Compound & Space group & Case & experimental value & Method & Remark & Result \\
\hline
BaAg$_{2}$MgV$_{2}$O$_{8}$ & P-3, trigonal & vacant Ba site ($\mathrm{Va_{Ba}}$), chemical potentials set by the host's decomposition products & - & r2SCAN with HSE06 band edges & further charges may be stable & defect formation energy at mid-gap -0.09 eV \\
yavapaiite-type BaGe(PO$_{4}$)$_{2}$ & - & - & - & r2SCAN0 & - & calculated minimum direct band gap 8.14 eV; crystal density 4.30 g/cm^3; energy above the lowest-energy combination of other phases -44 meV atom⁻¹ \\
ZrH$_{2}$(101) (I4/mmm)/W(111) (Im-3m) junction, coincidence cell 3 & - & - & - & r2SCAN+rVV10 & - & W$_{sep}$ 3.18 J m-2; closest atomic contact across the interface 1.86 Å; work function difference (film minus the substrate) -0.428 eV \\
neptunium tetrabromide (NpBr$_{4}$) & C2/m, monoclinic & - & - & HSE06 & - & calculated minimum direct band gap 2.15 eV \\
NaAgS & P63/mmc & - & - & GGA-PBEsol & - & frequency of the lowest Γ-point optical mode (negative values denote imaginary frequencies) 51.51 cm^-1 \\
a-BCN:H (20 at.% B, 12 at.% C, 18 at.% N and 50 at.% H, density 1.810 g/cm³) & - & - & - & r²SCAN & a learned potential made the glass & ε(0) 4.69 \\
MgRh$_{4}$ & I4/m, tetragonal & - & - & r²SCAN & - & G 107 GPa; modulus of elasticity in tension 272 GPa; Poisson ratio 0.28; crystal density 10.3 g/cm^3; incompressibility K 203 GPa; universal anisotropy index A^U 0.50 \\
Ba2ZnMoO6 & Fm-3m & - & - & r²SCAN & - & E$_{form}$ -2.59 eV per atom \\
Ho3AlC & Pm-3m & - & - & r²SCAN & - & real relative permittivity (n² − k²) at 633 nm 13; ε$_{2}$ at 633 nm 15 \\
RbBiGeS4 & P21/c & - & volume 27.41 Å³/atom (153 K, diffraction) & MS2 & - & cell volume per atom 27.6 Å³ per atom \\
Sc$_{2}$CoPtC & P4/mmm, tetragonal & - & - & r²SCAN & - & minimum Co–C interatomic distance 1.81 Å; minimum Sc–C interatomic distance 2.26 Å; minimum Sc–Pt interatomic distance 2.90 Å \\
Na$_{2}$BeSiO$_{4}$ & P2$_{1}$/c, monoclinic & - & - & r²SCAN & - & frequency of the strongest IR mode 947 cm^-1; absolute infrared intensity of the most intense band 977 km/mol; combined IR intensity of all vibrational modes 4632 km/mol; max. polar LO freq. 1090 cm^-1 \\
Fr2SeO3 & P-3m1 & - & - & r2SCAN+rVV10 & - & m$_{e}$* (∥ ab) 2.3 mₑ; electron effective mass along c 3.2 mₑ \\
teepleite (Na$_{2}$[B(OH)$_{4}$]Cl) & - & - & - & r²SCAN & - & low-frequency dielectric constant 4.8 \\
tin dioxide (SnO$_{2}$) & Pbcn, orthorhombic & 600 K & - & r²SCAN & - & cutoff frequency for 50% of the phonon heat transport in 100 nm grains 95 cm^-1; cutoff frequency for 90% of the phonon heat transport in 100 nm grains 236 cm^-1 \\
Cs$_{2}$PuCl$_{4}$ & I4/mmm, tetragonal & - & - & r2SCAN+U & - & E above hull 17 meV atom⁻¹; crystal density 3.95 g/cm^3 \\
SrMgPd$_{2}$Zn$_{2}$ & P-3m1, trigonal & - & - & r²SCAN & - & reflectance at a wavelength of 450 nm 53 %; reflectance at a wavelength of 550 nm 79 %; reflectance at a wavelength of 633 nm 80 %; reflectance at a wavelength of 650 nm 79 % \\
CrMn$_{3}$N & Pmn2$_{1}$, orthorhombic & - & - & r²SCAN & - & number of electrons in occupied 3d states per Cr atom 5.0; normalized first moment of the occupied Cr 3d projected density of states about E$_{F}$ -2.34 eV; number of electrons in occupied 3d states per Mn atom 5.5; normalized first moment of the occupied Mn 3d projected density of states about E$_{F}$ -3.29 eV; number of electrons in occupied 2p states per N atom 4.4; normalized first moment of the occupied N 2p projected density of states about E$_{F}$ -6.09 eV \\
a-La$_{2}$O$_{3}$ & - & electrons trapped by the film itself, site average & - & r²SCAN & the same calculation in HSE06 failed its lab check; a learned potential made the glass & charge-state transition level (0/1-) referenced to the VBM 3.35 eV; charge-state transition level (1-/2-) referenced to the VBM 3.76 eV; charge-state transition level (0/2-) referenced to the VBM 3.55 eV \\
NaAgGa$_{2}$Se$_{4}$ & I-4, tetragonal & - & - & GGA-PBEsol & - & cell volume per atom 25.5 Å³ per atom \\
wurtzite cadmium oxide & - & - & - & Boltzmann equation in the hybrid HSE06 & - & off-diagonal share of the lattice thermal conductivity at 300 K in an HSE06 BTE calculation 0.00 %; κ$_{L}$,max/κ$_{L}$,min at 300 K (HSE06, BTE) 1.30; lattice contribution to the thermal conductivity at 300 K, minimized over direction (Boltzmann equation, HSE06 hybrid functional) 18.92 W m-1 K-1; mode-averaged relative phonon linewidth ⟨Γ/ω⟩ (HSE06 + BTE, 300 K) 1.10 %; κ$_{l}$,avg (HSE06, T = 300 K) 20.8 W m-1 K-1 \\
amorphous Fe81P19 & - & - & - & r²SCAN & a learned potential made the glass & mass per unit volume 7.157 g/cm^3; CN_avg 12.319; mean bond length ⟨d⟩ 2.568 Å; formation energy per atom (E$_{form}$) -0.096 eV per atom \\
KSbS$_{2}$ & Cc, monoclinic & - & - & r2SCAN+rVV10 & - & E$_{form}$ -0.84 eV per atom \\
VRh$_{3}$ & Pm-3m, cubic & under uniaxial strain of +2.4% in the [001] direction, other dimensions fixed & - & r²SCAN & - & average nearest-neighbour interatomic distance 2.668 Å; smallest first-neighbour distance of vanadium 2.668 Å; longest center-to-vertex distance in the V coordination polyhedron 2.701 Å \\